Stillinger-Weber (force field) predicts that STeZn₂ (P3m1, #156) (at 0.5 GPa) has a volume of 24.1 Å³ per atom. GFN1-xTB (tight binding) gives cubic AsB (at 3 GPa) a volume of 12.8 Å³ per atom. As measured, AsB (F-43m) at ambient pressure has a volume of 13.63 Å³/atom (diffraction).